Computed values

langbeinite-type Cs₂Ni₂Mo₃O₁₂ by r2SCAN+U (remark: the magnetic order is undecided) -> maximum local magnetic moment 1.72 μ_B, μ_0M_s 0.00 T, energetic preference for ferromagnetism over the lowest-lying alternative ordering -1 meV per magnetic atom
U4Re7Si6 in Im-3m by r²SCAN -> maximum local magnetic moment 0.75 μ_B, μ_0M_s 0.10 T, modulus of the electron spin polarization P(E_F) 40 %, energetic preference for ferromagnetism over the lowest-lying alternative ordering 30 meV per magnetic atom
Co₁₀SnB₃ in Fm3̄m by r²SCAN -> maximum local magnetic moment 1.59 μ_B, μ_0M_s 0.93 T, modulus of the electron spin polarization P(E_F) 67 %, energetic preference for ferromagnetism over the lowest-lying alternative ordering 45 meV per magnetic atom
GdGa₁₈B₅N₂₄ in P1 by r²SCAN (remark: the magnetic order is undecided) -> maximum local magnetic moment 6.78 μ_B
NiSnSb2S6 in P21/c by r2SCAN+rVV10 -> maximum local magnetic moment 1.39 μ_B, μ_0M_s 0.00 T, energetic preference for ferromagnetism over the lowest-lying alternative ordering -19 meV per magnetic atom
CeThN₂ in R3̄m by r2SCAN+rVV10 -> maximum local magnetic moment 0.63 μ_B, μ_0M_s 0.00 T, modulus of the electron spin polarization P(E_F) 0.00 %
CuCl₂ in P2₁/c by r2SCAN+U -> maximum local magnetic moment 0.54 μ_B, μ_0M_s 0.00 T, energetic preference for ferromagnetism over the lowest-lying alternative ordering -51.8 meV per magnetic atom [expt.: CuCl2 (C2/m): ordered moment = 0.5 μB (for Cu, at 2 K, by neutron diffraction, on a powder)]
PtBe7Sn8As16 in I-4 by r2SCANh -> maximum local magnetic moment 0.15 μ_B, μ_0M_s 0.01 T
NiV₂O₆ in C2/c by r2SCAN+U (remark: the magnetic order is undecided) -> maximum local magnetic moment 1.70 μ_B, μ_0M_s 0.20 T, energetic preference for ferromagnetism over the lowest-lying alternative ordering 0.0 meV per magnetic atom
Ni₂Cu in P3̄m1 by r²SCAN -> maximum local magnetic moment 0.70 μ_B, μ_0M_s 0.46 T, modulus of the electron spin polarization P(E_F) 73 %, energetic preference for ferromagnetism over the lowest-lying alternative ordering 5 meV per magnetic atom
Gd₄Te₇ in Pban by r²SCAN (remark: the magnetic order is undecided) -> maximum local magnetic moment 7.06 μ_B, μ_0M_s 0.00 T, modulus of the electron spin polarization P(E_F) 0.00 %, energetic preference for ferromagnetism over the lowest-lying alternative ordering -3 meV per magnetic atom
TbFeAl₂ in Cmcm by r²SCAN (remark: 4f moments left out) -> maximum local magnetic moment 2.37 μ_B, μ_0M_s 0.34 T, modulus of the electron spin polarization P(E_F) 36 %, energetic preference for ferromagnetism over the lowest-lying alternative ordering 13 meV per magnetic atom